Formula, Space group, Case, Functional, Remark, Result, experimental value
SnTeS4, -, "neutral vacant Sn site in a sheet, pure-element reservoirs, 36-atom supercell", r²SCAN, -, formation energy E_f 4.50 eV, -
LiPb2US5, "Cmc2_1, orthorhombic", -, r2SCAN+rVV10, -, formation energy relative to the convex hull 32 meV per atom; atomisation energy per atom 4.39 eV atom⁻¹; crystal density 6.28 g/cc; ΔHf (incl. SOC) -1.101 eV atom⁻¹, -
Ba2YO3F, "P4/nmm, tetragonal", electrons as charge carriers, r2SCAN+SOC, -, maximum PF/τ at 300 K 4.0 ×10¹⁰ W/(m K² s); maximum PF/τ at 600 K 8.4 ×10¹⁰ W/(m K² s); maximum PF/τ at 900 K 13 ×10¹⁰ W/(m K² s), -
ordered Hg0.5Cd0.5I2, "P-4m2, tetragonal", -, r2SCAN+rVV10, -, per-atom electron population of the occupied Hg(5d) states 10; occupied Hg 5d band centre relative to the VBM -6.18 eV; per-atom electron population of the occupied Cd(4d) states 10; occupied Cd 4d band centre relative to the VBM -7.98 eV; per-atom electron population of the occupied I(5p) states 5.5; occupied I 5p band centre relative to the VBM -1.59 eV, -
Rb2Pd3Se4, Fddd, -, r2SCAN+rVV10, -, formation energy relative to the convex hull 0.0 meV per atom; atomisation energy per atom 3.68 eV atom⁻¹; crystal density 5.67 g/cc, -
NbCrN, "P4/nmm, tetragonal", -, r²SCAN, -, min. optical phonon freq. at Γ (imag. as negative) 142.0 cm^-1, -
Sr2RhIr3As4, "P-4m2, tetragonal", -, r²SCAN, -, magnitude of the Rh spin magnetic moment with spin-orbit coupling 0.20 μ_B; spin contribution to the total magnetic moment with SOC 0.34 μB per formula unit, -
Hf6NiGa2, "P-62m, hexagonal", -, r²SCAN, -, imaginary part of the interband dielectric function at 0.5 eV 47; imaginary part of the interband dielectric function at 0.75 eV 35; imaginary part of the interband dielectric function at 1 eV 24; imaginary part of the interband dielectric function at 1.25 eV 18; imaginary part of the interband dielectric function at 1.5 eV 18; imaginary part of the interband dielectric function at 2 eV 21, -
Dy2Y2BICl4, C2/m, -, r2SCAN+rVV10, -, atomic volume 26.3 Å^3/atom, -
C2HgN2S2, "P2_1/c, monoclinic", at the lattice parameters of C2HgN2Se2, PET-MAD-S 1.6+D3(BJ) (machine-learned potential), -, min. optical phonon freq. at Γ (imag. as negative) 18.54 cm^-1, -
ZnSiAsP, "I2_12_12_1, orthorhombic", -, r2SCAN+SOC, -, a-axis electrical conductivity per relaxation time σ/τ of the undoped material at 900 K 0.0013 ×10¹⁸ per Ω m s; intrinsic b-axis conductivity normalised by the relaxation time τ at 900 K 0.0016 ×10¹⁸ per Ω m s; undoped electrical conductivity over relaxation time along the c axis at 900 K 0.0019 ×10¹⁸ per Ω m s, -
In2SiO, "I-42d, tetragonal", -, BEEF-vdW, -, atomic volume 22.5 Å^3/atom, -
KNiF2Cl2, "P4/mmm, tetragonal", at the lattice parameters of KTiF2Cl2, r2SCAN+SOC, -, computed electronic band gap 0.00 eV, -
amorphous La54Hf46 oxynitride with 15% N, -, -, r2SCAN+rVV10, a learned potential made the glass; this method failed its lab check; its conductivities tend to be low, κ at 300 K in the Allen-Feldman model 0.749 W/m·K; thermal diffusivity D at T = 300 K 0.337 mm²/s, -
AlAsO4, "P3_121, trigonal", "native O interstitial, in the growth limit that most favours this defect", r2SCAN with HSE06 band edges, -, defect formation energy at mid-gap 3.29 eV, -
Y2Cu2Ge3, "Cmcm, orthorhombic", -, r²SCAN, -, volume-normalized absorption cross section of a small nanosphere in water (400–700 nm) 12 μm²/μm³; volume-normalized absorption cross section of a small nanosphere in water (700–1350 nm) 5.2 μm²/μm³, -
YTiSbO6, P312, (2-1-12) surface, r2SCAN+rVV10, -, γ_surf 1.34 J/m^2, -
LiCd2GaS4, "I-4, tetragonal", "(001)-plane biaxial strain: +4.5%, cell clamped out of plane", HSE, -, mean nearest-neighbour distance 2.429 Å; min. S–1NN distance 2.332 Å; d_max from S to its first coordination shell 2.635 Å, -
Cu2PuBr8, "C2/m, monoclinic", -, r2SCAN+rVV10, -, magnitude of the Pu spin magnetic moment with spin-orbit coupling 3.96 μ_B; spin contribution to the total magnetic moment with SOC 3.87 μB per formula unit, -
CaMg2Ag4Zn, "R-3m, rhombohedral", -, r²SCAN, -, imaginary part of the interband dielectric function at 3 eV 6.2; imaginary part of the interband dielectric function at 5 eV 3.3, -
Ag2CdGeS4, "Pna2_1, orthorhombic", -, r2SCANh, -, computed electronic band gap 2.00 eV, "optical gap = 2.32 eV (at an unstated temperature, by diffuse reflectance spectroscopy)"
FrNiAlF6, "Imma, orthorhombic", -, r2SCAN+U, -, per-atom electron population of the occupied Ni(3d) states 8.1; occupied Ni 3d band centre relative to the VBM -1.64 eV; per-atom electron population of the occupied Al(3p) states 0.5; occupied Al 3p band centre relative to the VBM -5.03 eV; per-atom electron population of the occupied F(2p) states 5.7; occupied F 2p band centre relative to the VBM -3.35 eV, -
MoCr7, "R-3m, rhombohedral", "vanadium-on-Cr substitution (site 3 of 3), 1 out of 28", GGA-PBEsol, -, energy of substitution -0.43 eV, -
Ga2TiO5, "P2_1, monoclinic", -, r²SCAN, -, maximum Pockels coefficient r_max 1.46 pm/V; maximum n³r 13.1 pm/V; highest n³r normalized by the relative permittivity in the field direction 0.84 pm/V, -